Measured properties

- BaTiO3 (R3m, 165 K): Enthalpy absorbed on heating through the rhombohedral-to-orthorhombic ferroelectric transition when 5% of the Ba is replaced by Pb (Ba0.95Pb0.05TiO3, peak at 165 K). Pb-free BaTiO3 in the same study gave 37 J/mol (peak at 206 K), so Pb raises it: value (measured) 50 J/mol
- CdS (P63mc, powder): Enthalpy of the zinc blende to wurtzite transition of CdS, H(wurtzite) minus H(zinc blende); positive means zinc blende is lower in enthalpy; uncertainty 50 J/mol: value (measured) 550 J/mol